* fluorite-type LaH₂ (space group Fm-3m): GGA-PBE (remark: without LO-TO splitting) highest optical phonon frequency at Γ 946 cm⁻¹
* L12 YPt3 (space group Pm-3m): GGA-PBEsol (remark: without LO-TO splitting) highest optical phonon frequency at Γ 203 cm⁻¹
* Cu₂GeS₃ (space group Cmc2₁): r²SCAN (remark: without LO-TO splitting) highest optical phonon frequency at Γ 404 cm⁻¹
* ZrLuO₃I (space group C2/m): r²SCAN (remark: without LO-TO splitting) highest optical phonon frequency at Γ 701 cm⁻¹
* barite-type PbSO₄: HSE (remark: without LO-TO splitting) highest optical phonon frequency at Γ 1241 cm⁻¹ [measured: highest zone-centre phonon = 1157 cm⁻¹ (Raman)]
* alpha-GeTe (space group R3m), +1% biaxial strain in the (11-20) plane: CHGNet 0.3.0 (machine-learned potential) (remark: without LO-TO splitting) highest optical phonon frequency at Γ 56 cm⁻¹ [measured: unstrained GeTe (rhombohedral, R3m): highest zone-centre phonon = 122 cm⁻¹ (A1 mode, Raman)]
* AgC₄N₃ (space group P2₁/m): r2SCAN+D4 (remark: without LO-TO splitting) highest optical phonon frequency at Γ 2286 cm⁻¹
* Al₄Pd₄ZrSr (space group P4mm): MACE-MPA-0 (machine-learned potential) (remark: without LO-TO splitting) highest optical phonon frequency at Γ 361 cm⁻¹
* Rb2ZrSe3 (space group Cmcm): r2SCAN+rVV10 (remark: without LO-TO splitting) highest optical phonon frequency at Γ 304 cm⁻¹
* MgCs₄Ge₃Cl₁₂ (space group R3m): r2SCAN+rVV10 (remark: without LO-TO splitting) highest optical phonon frequency at Γ 306 cm⁻¹
* WMoSi4 (space group P4/mmm): PET-OMAD-S (machine-learned potential) (remark: without LO-TO splitting) highest optical phonon frequency at Γ 421 cm⁻¹
* defect chalcopyrite Ga₂HgS₄: GGA-PBEsol (remark: without LO-TO splitting) highest optical phonon frequency at Γ 359 cm⁻¹
* Ti (space group P6/mmm), at 3 GPa: MEAM (force field) (remark: without LO-TO splitting) highest optical phonon frequency at Γ 263 cm⁻¹
* half-Heusler CoZrSb (space group F-43m): GGA-PBEsol (remark: without LO-TO splitting) highest optical phonon frequency at Γ 238 cm⁻¹
* NaCl-type CaSe: PET-OMAD-S (machine-learned potential) (remark: without LO-TO splitting) highest optical phonon frequency at Γ 179 cm⁻¹ [measured: highest zone-centre phonon = 168 cm⁻¹ (single crystal, infrared reflection)]
* PtZrSi (space group Pnma), (001)-plane biaxial strain: +3%: GGA-PBEsol (remark: without LO-TO splitting) highest optical phonon frequency at Γ 373 cm⁻¹
* HfSiC₂ (space group P3m1): PET-OMat-S (machine-learned potential) (remark: without LO-TO splitting) highest optical phonon frequency at Γ 775 cm⁻¹
* Mo₂WNb (space group Fm-3m): PET-OMAD-S (machine-learned potential) (remark: without LO-TO splitting) highest optical phonon frequency at Γ 237 cm⁻¹
* LaKS₂ (space group R-3m), (0001)-plane biaxial strain: +3%: PET-OMAD-S (machine-learned potential) (remark: without LO-TO splitting) highest optical phonon frequency at Γ 208 cm⁻¹
* Rb6AlSb3 (space group P21/m): r2SCAN+rVV10 (remark: without LO-TO splitting) highest optical phonon frequency at Γ 331 cm⁻¹
* WVSi₄ (space group P4/mmm): r²SCAN (remark: without LO-TO splitting) highest optical phonon frequency at Γ 440 cm⁻¹
* rock-salt BaO (space group Fm-3m), at 1.5 GPa: DFT-LDA (remark: without LO-TO splitting) highest optical phonon frequency at Γ 116 cm⁻¹ [measured: BaO (Fm-3m) at ambient pressure: highest zone-centre phonon = 146 cm⁻¹ (infrared TO mode)]
* BiCsSe₂ (space group R-3m): GGA-PBEsol (remark: without LO-TO splitting) highest optical phonon frequency at Γ 152 cm⁻¹
* Al2PAs (space group R-3m): MACE-MPA-0 (machine-learned potential) (remark: without LO-TO splitting) highest optical phonon frequency at Γ 286 cm⁻¹